Calculated properties

1. Hf2ZrNiPd3As4 (space group Pm, monoclinic), n-type carriers: r²SCAN+SOC (remark: The undoped crystal's own electrons and holes change the coefficient by 10 μV/K or more up to 10²⁰ per cm³ at 300 K, up to 10²¹ at 600 K and up to 10²¹ at 900 K, and the second set's often at heavier doping and lower temperature too. Those values, of which some even have their sign reversed, hang on the overlap, and on giving electrons and holes the same relaxation time. r2SCAN can close a real gap. HSE06 gives these bands no gap) highest power factor normalised by the relaxation time at 300 K 1.5 ×10¹⁰ W/(m K² s), highest power factor normalised by the relaxation time at 600 K 5.2 ×10¹⁰ W/(m K² s), highest power factor normalised by the relaxation time at 900 K 5.9 ×10¹⁰ W/(m K² s)
2. platinum copper indium boride Pt4Cu2In2B (space group I4/mmm, tetragonal): r2SCAN ωp 5.46 eV, rms Fermi velocity ⟨v_F²⟩^(1/2) 6.39 ×10⁵ m/s, bulk resistivity × electron mean free path 12.9 ×10⁻¹⁶ Ω m², minimum plasma frequency 4.88 eV, maximum plasma frequency 6.47 eV, ρλ along the most favorable axis 10.5 ×10⁻¹⁶ Ω m²
3. hafnium ruthenium germanide Hf4Ru7Ge6 (space group Im-3m, cubic), neutral Ru_Hf center, 34-atom simulation cell: r2SCAN electronic DOS in a window of about ±0.4 eV centered on the Fermi energy 0.613 states/eV per atom
4. intermetallic Sr2Ni5Sn4 (space group C2/m, monoclinic): r2SCAN average Bader volume of Sr 20.3 Å3, average Bader volume of Ni 15.6 Å3, average Bader volume of Sn 27.3 Å3
5. intermetallic Mg5IrPd4 (space group P4/mmm, tetragonal): r2SCAN Ir 5d partial density of states at the Fermi level per eV per Ir atom 0.24, Pd 4d partial density of states at the Fermi level per eV per Pd atom 0.14
6. BaSrSiSe4 (space group P21/m): r²SCAN+rVV10 B/G 1.94, speed of longitudinal sound waves 3.37 km s⁻¹, sound velocity vT (shear mode) 1.86 km s⁻¹, average sound speed v_avg 2.07 km s⁻¹, Debye temp. 202 K, minimal lattice thermal conductivity (k_min) 0.42 W/(m K)
7. amorphous Si51Y35Al14 oxide: a learned potential density 3.431 g/cm^3, atomic density 73.629 atoms/nm³, average cation coordination number 4.911
8. thallium indium iodide TlIn4I5 (space group Immm, orthorhombic), neutral In_i center, 30-atom simulation cell: r2SCAN (remark: doubtful: the cell, or its vacuum, may be too small for this result) maximum host-atom displacement 1.567 Å
9. AlB2 (0001) deposited on Zr2InN (0001): r²SCAN+rVV10 ideal work of separation (W_sep) 5.19 J/m2, shortest nearest-neighbour distance across the interface 2.30 Å, work function difference (AlB2 minus Zr2InN) 1.42 eV
10. Ag3(AsF6)Br2 (space group C2/m, monoclinic): r2SCAN absolute value of the nuclear quadrupole coupling constant of bromine 116 MHz, maximum bromine nuclear quadrupole resonance (NQR) frequency 59.0 MHz
11. pre-perovskite PbTiO3, [001] axis strained uniaxially by -1.2%: r2SCAN mean atomic volume 14.7 Å3/atom; vs experiment: unstrained PbTiO3 (I4/m): volume 14.65 Å³/atom (293 K, diffraction)
12. cadmium selenide CdSe (space group R3m, rhombohedral): r²SCAN+rVV10 mean αL (200 K) 2.1 ×10⁻⁶ K⁻¹, mean αL (300 K) 2.7 ×10⁻⁶ K⁻¹, mean αL (400 K) 2.9 ×10⁻⁶ K⁻¹, mean αL (500 K) 3.0 ×10⁻⁶ K⁻¹, mean αL (700 K) 3.1 ×10⁻⁶ K⁻¹, mean αL (1000 K) 3.1 ×10⁻⁶ K⁻¹; vs experiment: CdSe (P63mc): linear thermal expansion coefficient 3.8 10⁻⁶/K (300 K)
13. double perovskite Ba2LuSbO6: r2SCAN dE_g/dP 79.2 meV/GPa, calculated volumetric deformation potential of the energy gap -11.8 eV, calculated hydrostatic deformation potential of the lowest direct gap (dE/d ln V) -11.8 eV, bulk modulus −V(∂P/∂V) 149 GPa
14. magnesium scandium indium telluride MgSc4In5Te10 (space group C2/m, monoclinic): r²SCAN+rVV10 total magnetic moment per atom 0.00 μ_B/atom
15. intermetallic RhIr2Pt (space group P4mm, tetragonal): r2SCAN (remark: metallic, and in good metals electrons carry most of the heat) B/G 1.89, speed of longitudinal sound waves 5.27 km s⁻¹, sound velocity vT (shear mode) 2.94 km s⁻¹, average sound speed v_avg 3.27 km s⁻¹, Debye temp. 401 K, minimal lattice thermal conductivity (k_min) 1.1 W/(m K)
16. HfMo2 (111) deposited on Li3Sb (111): r²SCAN+rVV10 (remark: this method failed a lab check: work of separation) ideal work of separation (W_sep) 1.89 J/m2
17. sodium lithium yttrium chloride NaLiY2Cl8 (space group Cmmm, orthorhombic): r²SCAN+rVV10 shifted to the HSE06 gap photon energy hν at the 1 per micron onset of direct absorption 6.16 eV, calculated optical absorption onset relative to Eg 0.89 eV, photon energy hν at the 10 per micron onset of direct absorption 6.48 eV, linear absorption coefficient (direct transitions, 589 nm) 0.00 per μm, ideal PCE at 0.5 μm absorber thickness (direct transitions only) 0.0 %
18. Cu2HgSiTe2S2 (space group C2, monoclinic), N_Te center, under the most favorable growth conditions for the defect: r²SCAN with HSE06 band edges formation energy at the VBM for charge state 0 3.70 eV, formation energy at the VBM for charge state -1 3.72 eV
19. potassium gadolinium beryllium fluoride KGdBeF6 (space group P2_1/m, monoclinic): r2SCAN energy offset to the valence-band maximum of the other spin channel 0.29 eV
20. manganese molybdenum oxide Mn2MoO6 (space group P4_2/mnm, tetragonal): r²SCAN+U density 5.21 g/cm^3
21. Ga2B2As3Sb (space group R3m, rhombohedral): LDA lowest zone-centre optic mode frequency (negative when imaginary) 51.71 cm⁻¹
22. niobium tungsten molybdenum selenide NbWMoSe6 (space group Cm, monoclinic), under an applied pressure of 1 GPa: r²SCAN+D3(BJ) cell length a 12.71 Å, cell length b 3.352 Å, c lattice constant 9.986 Å, density 7.662 g/cm^3, mean nearest-neighbour (NN) spacing 2.530 Å, d_min(Mo–first shell) 2.525 Å
23. K5Nb(CN)8 (space group I-4, tetragonal): HSE06 calculated band gap Eg 2.67 eV
24. K2SiCl6 (space group Fm-3m, cubic): HSE06 calculated smallest valence-to-conduction band separation at the same k-point 4.30 eV, calculated band-gap energy (incl. SOC) 4.27 eV
25. BaZrNbSe5 (space group P1): r2SCAN mean atomic volume 29.1 Å3/atom
26. amorphous Zr0.6Ti0.4O1.22N0.52 on GaN: r²SCAN with hybrid band edges (remark: a learned potential made the glass; this method failed a lab check: barrier for electrons) conduction-band offset ΔEc (Zr0.6Ti0.4O1.22N0.52 relative to GaN) 0.39 eV
27. lithium oxide Li2O2 (space group P-62m, hexagonal): r2SCAN energy above the convex hull 14 meV atom⁻¹, cohesive energy 3.72 eV atom⁻¹, density 2.37 g/cm^3; vs experiment: Li2O2 (P63/mmc): density 2.31 g/cm³
28. barium gallium selenide BaGa4Se7 (space group Pc, monoclinic): r²SCAN+rVV10 main component Vzz of the EFG tensor at Ba -3.73 ×10²¹ V/m², barium electric field gradient (EFG) asymmetry parameter 0.90, absolute value of the nuclear quadrupole coupling constant of barium 21.3 MHz, maximum barium nuclear quadrupole resonance (NQR) frequency 12.0 MHz
29. (001)-oriented Ti2BO surface (space group I4_1/amd, tetragonal): r2SCAN work function φ 2.11 eV
30. C-type Sc2O3, 1s core orbital of oxygen, reference: IrO2, in space group 136: r2SCAN binding energy EB (E_VBM = 0) 527.60 eV, chemical shift of the core level -2.40 eV, core-level shift excluding final-state screening -4.00 eV, BE shift due to core-hole screening 1.60 eV
31. MnTe6O13 (space group R-3, rhombohedral): r²SCAN+U B/G 1.36, speed of longitudinal sound waves 3.81 km s⁻¹, sound velocity vT (shear mode) 2.32 km s⁻¹, average sound speed v_avg 2.56 km s⁻¹, Debye temp. 311 K, minimal lattice thermal conductivity (k_min) 0.78 W/(m K)
32. rubidium magnesium aluminum antimonide RbMgAlSb2 (space group C2/m, monoclinic): r²SCAN+rVV10 Al–Sb nearest-neighbor distance 2.69 Å, Mg–Sb nearest-neighbor distance 2.80 Å, Rb–Sb nearest-neighbor distance 3.73 Å